## trigonal Cs2YScSe4 (space group P-3m1)
HSE06 hybrid DFT results
calculated direct band gap: 3.22 eV
calculated band gap including spin-orbit coupling: 2.29 eV
calculated minimum direct band gap with spin-orbit coupling: 3.07 eV

## Li2In2SiSe6 (space group Cc), on the r2SCAN+rVV10 structure
evGW0 results
calculated direct band gap: 3.16 eV
measured: band gap 2.54 eV (powder)